DFT results

Compound  Space group  Method  Result  lab value
rhombohedral Mg<sub>16</sub>VAl<sub>12</sub>  R3m  DFT (r2SCAN)  formation energy relative to the convex hull 59 meV/atom; atomisation energy per atom 2.60 eV per atom; DOS at the Fermi level 0.33 per eV per atom; Sommerfeld parameter γ from the bare DOS at E<sub>F</sub> 22.6 mJ/(mol K²); crystal density 2.25 g/cm3  -
Zn6Ga2Al  C2/m  DFT (r2SCAN)  formation energy relative to the convex hull 73 meV/atom; atomisation energy per atom 1.94 eV per atom; DOS at the Fermi level 0.25 per eV per atom; Sommerfeld parameter γ from the bare DOS at E<sub>F</sub> 5.40 mJ/(mol K²); crystal density 6.30 g/cm3  -
rhombohedral TiMo<sub>6</sub>  R-3m  DFT (r2SCAN)  formation energy relative to the convex hull 2 meV/atom; atomisation energy per atom 5.60 eV per atom; DOS at the Fermi level 0.46 per eV per atom; Sommerfeld parameter γ from the bare DOS at E<sub>F</sub> 7.56 mJ/(mol K²); crystal density 9.48 g/cm3  -
KPdSn  C2/m  DFT (r2SCAN)  formation energy relative to the convex hull 0.0 meV/atom; atomisation energy per atom 3.18 eV per atom; DOS at the Fermi level 0.23 per eV per atom; Sommerfeld parameter γ from the bare DOS at E<sub>F</sub> 1.62 mJ/(mol K²); crystal density 4.93 g/cm3; formation energy with SOC -0.439 eV per atom  -
rhombohedral Mg<sub>16</sub>PdAl<sub>12</sub>  R3m  DFT (r2SCAN)  formation energy relative to the convex hull 37 meV/atom; atomisation energy per atom 2.63 eV per atom; DOS at the Fermi level 0.34 per eV per atom; Sommerfeld parameter γ from the bare DOS at E<sub>F</sub> 23.2 mJ/(mol K²); crystal density 2.43 g/cm3  -
CaSb2  Cmcm  r2SCAN+rVV10  formation energy relative to the convex hull 0.0 meV/atom; atomisation energy per atom 3.33 eV per atom; DOS at the Fermi level 0.22 per eV per atom; Sommerfeld parameter γ from the bare DOS at E<sub>F</sub> 1.59 mJ/(mol K²); crystal density 5.59 g/cm3; formation energy with SOC -0.732 eV per atom  CaSb2 (P21/m): Sommerfeld coefficient 1.779 mJ/(mol K²) (from 0.55 to 4 K, by heat capacity, on a single crystal)
CeMn2Si2  I4/mmm  DFT (r2SCAN)  formation energy relative to the convex hull 0.0 meV/atom; atomisation energy per atom 4.56 eV per atom; DOS at the Fermi level 0.81 per eV per atom; Sommerfeld parameter γ from the bare DOS at E<sub>F</sub> 9.60 mJ/(mol K²); crystal density 5.71 g/cm3  -
tetragonal La<sub>2</sub>Rh<sub>4</sub>Sn<sub>3</sub>Bi  P-4m2  DFT (r2SCAN)  formation energy relative to the convex hull 70 meV/atom; atomisation energy per atom 4.92 eV per atom; DOS at the Fermi level 0.60 per eV per atom; Sommerfeld parameter γ from the bare DOS at E<sub>F</sub> 14.2 mJ/(mol K²); crystal density 9.35 g/cm3; formation energy with SOC -0.732 eV per atom  -
monoclinic Fe<sub>2</sub>CoRuSb<sub>8</sub>  P2/m  DFT (r2SCAN)  formation energy relative to the convex hull 74 meV/atom; atomisation energy per atom 3.44 eV per atom; DOS at the Fermi level 0.13 per eV per atom; Sommerfeld parameter γ from the bare DOS at E<sub>F</sub> 3.7 mJ/(mol K²); crystal density 8.34 g/cm3; formation energy with SOC -0.042 eV per atom  -
BaPdAg  C2/m  DFT (r2SCAN)  formation energy relative to the convex hull 73 meV/atom; atomisation energy per atom 3.40 eV per atom; DOS at the Fermi level 0.43 per eV per atom; Sommerfeld parameter γ from the bare DOS at E<sub>F</sub> 3.06 mJ/(mol K²); crystal density 7.23 g/cm3  -
LaNi2Al2  P4/nmm  DFT (r2SCAN)  formation energy relative to the convex hull 75 meV/atom; atomisation energy per atom 4.60 eV per atom; DOS at the Fermi level 0.75 per eV per atom; Sommerfeld parameter γ from the bare DOS at E<sub>F</sub> 8.80 mJ/(mol K²); crystal density 5.85 g/cm3  -
FeCo3Ge  Cmcm  DFT (r2SCAN)  formation energy relative to the convex hull 37 meV/atom; atomisation energy per atom 4.67 eV per atom; DOS at the Fermi level 0.52 per eV per atom; Sommerfeld parameter γ from the bare DOS at E<sub>F</sub> 6.10 mJ/(mol K²); crystal density 8.85 g/cm3  -
Sc6CN2  C2/m  DFT (r2SCAN)  formation energy relative to the convex hull 22 meV/atom; atomisation energy per atom 5.75 eV per atom; DOS at the Fermi level 0.54 per eV per atom; Sommerfeld parameter γ from the bare DOS at E<sub>F</sub> 11.43 mJ/(mol K²); crystal density 3.47 g/cm3  -
orthorhombic HfFeB<sub>4</sub>  Pbam  DFT (r2SCAN)  formation energy relative to the convex hull 14 meV/atom; atomisation energy per atom 6.57 eV per atom; DOS at the Fermi level 0.25 per eV per atom; Sommerfeld parameter γ from the bare DOS at E<sub>F</sub> 3.54 mJ/(mol K²); crystal density 8.91 g/cm3; formation energy with SOC -0.607 eV per atom  -
monoclinic Ca<sub>6</sub>CuAg<sub>3</sub>  P2<sub>1</sub>/m  DFT (r2SCAN)  formation energy relative to the convex hull 80 meV/atom; atomisation energy per atom 2.65 eV per atom; DOS at the Fermi level 0.66 per eV per atom; Sommerfeld parameter γ from the bare DOS at E<sub>F</sub> 15.5 mJ/(mol K²); crystal density 3.49 g/cm3  -
cubic NdBe<sub>13</sub>  Fm-3c  DFT (r2SCAN)  formation energy relative to the convex hull 0.0 meV/atom; DOS at the Fermi level 0.18 per eV per atom; Sommerfeld parameter γ from the bare DOS at E<sub>F</sub> 6.0 mJ/(mol K²); crystal density 3.17 g/cm3  density 3.126 g/cm³ (X-ray density)